Calculations on Zr₃Ni₂Zn₃ [P6̄2m] with DFT-r2SCAN yield an ω_p of 3.90 eV, a root mean square (RMS) electron velocity on the Fermi surface of 3.37 ×10⁵ m/s, a product of resistivity and mean free path of 11.5 ×10⁻¹⁶ Ω m², a lowest free-carrier plasma energy of 3.06 eV, a largest intraband plasma frequency of 5.17 eV and a resistivity–mean free path product along the best axis of 6.66 ×10⁻¹⁶ Ω m².

Calculations on Cs₇TaP₄ [Pmn2₁] with r2SCAN+rVV10 yield an electric field gradient V_zz at Ta of -4.83 ×10²¹ V/m², an EFG asymmetry (Ta) of 0.78, a modulus of the tantalum nuclear quadrupole coupling e²Qq/h of 370 MHz and a highest NQR transition frequency for Ta of 74.2 MHz.

Calculations on CaHf₁₅O₃₁ [P1] with DFT-HSE06 yield a theoretical band gap with SOC of 4.90 eV.

With r2SCAN with HSE06 band edges, we obtain for the point defect V_Si in Al₂Si₂O₇ [C2/c] (remark: further charges may be stable) a (-2/-3) thermodynamic transition level above the valence band edge of 3.89 eV, a (-2/-3) thermodynamic transition level below the conduction band edge of 3.30 eV, a (-3/-4) thermodynamic transition level above the valence band edge of 5.03 eV and a (-3/-4) thermodynamic transition level below the conduction band edge of 2.15 eV.

Calculations on Hg2InBr [Cmcm] with r2SCAN+rVV10 yield an electron occupation of the 5d subshell per mercury atom of 10, a mean energy of the filled mercury 5d states measured from the Fermi level of -7.08 eV, an electron occupation of the 5s subshell per indium atom of 1.9, a mean energy of the filled indium 5s states measured from the Fermi level of -3.85 eV, an electron occupation of the 5p subshell per indium atom of 1.3 and an electron occupation of the 4p subshell per bromine atom of 5.3.

Calculations on Na₂PdC₂ [P3̄m1] with DFT-HSE06 yield a theoretical E_g (direct) of 1.77 eV and a ρ of 3.22 g cm⁻³. As measured, it has a smallest direct gap of 2.09 eV (powder, diffuse reflectance).

With DFT-r2SCAN, we obtain for MgCo₂Ga [P4/mmm] an ω_p of 4.10 eV, a root mean square (RMS) electron velocity on the Fermi surface of 4.13 ×10⁵ m/s, a product of resistivity and mean free path of 13.1 ×10⁻¹⁶ Ω m², a lowest free-carrier plasma energy of 3.93 eV, a largest intraband plasma frequency of 4.42 eV and a resistivity–mean free path product along the best axis of 11.2 ×10⁻¹⁶ Ω m².

Calculations on LaPt3In2 [Pnma] with DFT-r2SCAN yield an average net Bader charge per La atom of 1.63 e, an average net Bader charge per Pt atom of -1.00 e and an average net Bader charge per In atom of 0.68 e.

Calculations on Sc₂Zn₃Si [Fmmm] with DFT-r2SCAN yield a volume magnetization μ_0M of 0.049 T and a degree of spin polarisation at the Fermi energy of 1 %.

With DFT-r2SCAN, we obtain for TaCo₂Ir [I4/mmm] a maximum local magnetic moment of 1.19 Bohr magnetons, a volume magnetization μ_0M of 0.19 T, an absolute DOS spin polarization at E_F of 29 % and an energy gain of the FM state over the most stable alternative spin configuration of -8 meV per magnetic atom.

Calculations on calcium pyroniobate [Cmc2₁] with DFT-r2SCAN yield a conduction-band effective mass of 1.43 m₀.

With DFT-r2SCAN, we obtain for ScCu₉In₂ [R3̄m] an electron occupation of the 5p subshell per indium atom of 2.6 and a mean energy of the filled indium 5p states measured from the Fermi level of -3.78 eV.

Calculations on Sr₄RhGa₃ [Pmm2] with DFT-r2SCAN yield a reflectivity for light of wavelength 450 nm of 44 %, a reflectivity for light of wavelength 550 nm of 50 %, a reflectivity for light of wavelength 633 nm of 48 % and a reflectivity for light of wavelength 650 nm of 49 %.

With DFT-r2SCAN, we obtain for a CsRb₂LaF₆(010) slab [C2/m] (d_slab = 10.5 Å) a surface electron affinity (EA) of 1.5 eV.

With DFT-r2SCAN, we obtain for MnRhP₂ [Pmc2₁] a distance between the nearest rhodium and phosphorus atoms of 2.30 Å and a distance between the nearest manganese and phosphorus atoms of 2.34 Å.

Calculations on TaNbMn₂ [Fm3̄m] with DFT-r2SCAN yield an average volume per atom of 14 A^3/atom.

Calculations on BaY2O2 [I4/mmm] with DFT (LDA) yield a theoretical E_gap of 0.0 eV.

With r2SCAN with HSE06 band edges, we obtain for the point defect Caᵢ in calcium carbodiimide [R3̄m] (remark: further charges may be stable) a free-to-bound emission linewidth at 300 K (hole capture in charge state +1) of 0.57 eV.

With r2SCAN+rVV10, we obtain for C₁₂H₉CdN₃O₄ [P1̄] a splitting of the top two valence bands of 0.01 eV.

With DFT-r2SCAN, we obtain for Pd₈InSn₂ [C2/m] a N(E_F) including spin-orbit coupling of 0.43 per eV per atom.

Calculations on ScNbNi2Sn2 [R3m] with DFT-r2SCAN yield a 298 K rms displacement ⟨u_c²⟩^(1/2) of scandium atoms of 0.071 Å, a u_rms of Sc perpendicular to c at 298 K of 0.071 Å, a 298 K rms displacement ⟨u_c²⟩^(1/2) of niobium atoms of 0.061 Å, a u_rms of Nb perpendicular to c at 298 K of 0.062 Å, a 298 K rms displacement ⟨u_c²⟩^(1/2) of nickel atoms of 0.067 Å and a u_rms of Ni perpendicular to c at 298 K of 0.067 Å.

With r2SCAN shifted to the HSE06 gap + SOC, we obtain for CsUTaO₆ [Imma] an optical absorption edge at 1 μm⁻¹ (direct transitions only) of 3.46 eV, a theoretical absorption onset relative to the band gap of 0.20 eV, an optical absorption edge at 10 μm⁻¹ (direct transitions only) of 4.38 eV, an α_direct at λ = 589 nm of 0.00 per μm and a η_max of an ideal 0.5 μm thick solar cell (direct transitions only) of 1.3 %.

With PET-MAD-S 1.6 (machine-learned potential), we obtain for Sc substituting for Zr (8-fold site) in Zr5Pb3 [P63/mcm] (1 in 20) an energy of substitution of -0.2 eV.

With r2SCAN + SOC, we obtain for Mo₂Se₃S [P6̄m2] (remark: The undoped crystal's own electrons and holes change the coefficient by 10 μV/K or more up to 10¹⁹ per cm³ at 600 K and up to 10¹⁹ at 900 K, and the second set's often at heavier doping and lower temperature too. Those values, of which some even have their sign reversed, hang on the gap, and on giving electrons and holes the same relaxation time. r2SCAN usually makes a gap too narrow) an intrinsic a-axis conductivity per unit relaxation time (σ_a/τ) at T = 300 K of 0.00080 ×10¹⁸ per Ω m s, an intrinsic a-axis conductivity per unit relaxation time (σ_a/τ) at T = 600 K of 0.11 ×10¹⁸ per Ω m s and an intrinsic a-axis conductivity per unit relaxation time (σ_a/τ) at T = 900 K of 0.71 ×10¹⁸ per Ω m s.

With r2SCAN+rVV10, we obtain for C12H16Cu2N8 [Fdd2] a distance between the nearest carbon and hydrogen atoms of 1.08 Å, a distance between the nearest carbon and nitrogen atoms of 1.17 Å and a distance between the nearest copper and carbon atoms of 1.83 Å.

With DFT-r2SCAN, we obtain for Ca₂Cu₂SbP [P6̄m2] a distance between the nearest copper and phosphorus atoms of 2.45 Å, a distance between the nearest copper and antimony atoms of 2.45 Å and a distance between the nearest calcium and phosphorus atoms of 3.10 Å.

Calculations on ScNiAs [Pnma] with DFT-r2SCAN yield a ΔH_f of -1.1 eV/atom.

Calculations on Ti₄NiC₂ [Cmcm] with DFT-r2SCAN (remark: metallic, and in good metals electrons carry most of the heat) yield a Pugh's ratio B/G of 1.69, a longitudinal speed of sound of 8.15 km/s, a transverse acoustic velocity of 4.69 km/s, an average sound velocity of 5.21 km/s, a characteristic Debye temperature Θ of 670 K and a minimum lattice thermal conductivity of 1.8 W/(m K).

With DFT-r2SCAN, we obtain for Ti₉GeS₁₆ [C2/m] an average volume per atom of 19 A^3/atom.

Calculations on Hf₂Ru₅SiB₂ [P4/mbm] with DFT-r2SCAN yield an unscreened Drude plasma energy of 3.45 eV, a lowest unscreened intraband plasma energy over electric-field directions of 2.21 eV, a lowest plasmon energy of 22.82 eV, an α_s (opaque sample) of 52 %, a daylight transmittance of a 10 nm film of 25 % and a spectral width of the hyperbolic regime of 0.00 eV.

Calculations on P3121 Te(10-10) on P42/mnm GeO2(100) with r2SCAN+rVV10 yield a work of separation W_sep of 0.33 J/m^2, a minimum distance across the interface d_min of 3.15 Å and an interface dipole of -0.89 eV.

With DFT-r2SCAN, we obtain for Sr₂AgCuO₄ [P4/mmm] (remark: metallic, and in good metals electrons carry most of the heat) a Pugh's ratio B/G of 1.88, a longitudinal speed of sound of 5.60 km/s, a transverse acoustic velocity of 3.13 km/s, an average sound velocity of 3.48 km/s, a characteristic Debye temperature Θ of 430 K and a minimum lattice thermal conductivity of 1.1 W/(m K).